Computed values

| Formula | Symmetry | Case | Theory | Remark | V/N [Å³/atom] | experiment |
|---|---|---|---|---|---|---|
| SrCa2Ag | P4/mmm | - | r²SCAN | - | 36.3 | - |
| Ce1 Cl2 F1 | C2/c | - | r2SCAN+U | - | 23.5 | - |
| Fe3 Ga2 Si1 Zr3 | P-62m | - | r²SCAN | - | 16.0 | - |
| Cu4 S1 Sc4 Se7 | Imm2 | - | PET-MAD-S 1.6 (machine-learned potential) | - | 23.7 | - |
| LaPdAuZn | R3m | - | r²SCAN | - | 21.4 | - |
| SrCoO2F | P21 | no spin | r2SCAN+U | - | 12.6 | - |
| EuPO4 | P21/c | - | r2SCAN0 | - | 11.7 | volume = 11.73 Å³/atom (diffraction) |
| gadolinium fluorosulfide (GdSF) | P4/nmm | - | HSE | - | 16.8 | volume = 16.75 Å³/atom (diffraction) |
| Ba2 Fe1 La1 O5 | P21/c | - | r2SCAN+U | - | 17.6 | - |
| Ba2MgAu4Ga3 | P-4m2 | - | r²SCAN | - | 23.3 | - |
| Ta7 V6 | R-3m | - | GGA-PBEsol | - | 15.7 | - |
| Zn3MoO5 | P3 | - | r²SCAN | - | 11.2 | - |
| calcium iodide (CaI2) | P-3m1 | - | PET-MAD (a learned potential that was trained on r2SCAN), at its own relaxed structure and not DFT's | - | 42.4 | - |
| In2 O4 Ta1 | Imma | - | SevenNet-0 (machine-learned potential) | doubtful: it relaxed to a cell whose proportions differ from the given one's by over 8% | 16.9 | - |
| Al2 Cu1 Pt2 | P3m1 | - | GGA-PBEsol | - | 15.5 | - |
| Ca3Ag9Al2 | Immm | - | r²SCAN | - | 21.0 | - |
| Pt1 Se1 Te1 | Pmn21 | - | SG4 | - | 22.6 | - |
| O6 P2 Pd1 Sr1 | R3 | - | r²SCAN | - | 16.0 | - |
| Al1 Ge2 Sb1 | I-42d | -0.8% equibiaxial strain in (001) | r²SCAN | - | 26.2 | - |
| Mo1 Pt2 | Immm | +1.6% equibiaxial strain in (100) | GGA-PBEsol | - | 15.2 | unstrained Mo1 Pt2 (Immm): volume = 15.06 Å³/atom (diffraction) |
| Ba4 In1 O2 | Ima2 | - | r2SCAN+rVV10 | - | 31.3 | - |
| Co1 Li1 Sb1 Sc1 | F-43m | - | r²SCAN | - | 15.0 | - |
| O12 Os1 Sc6 | R-3 | - | r²SCAN | - | 11.3 | - |
| Br6 Hg3 Rb2 U1 | C2/m | - | r2SCAN+rVV10 | - | 38.1 | - |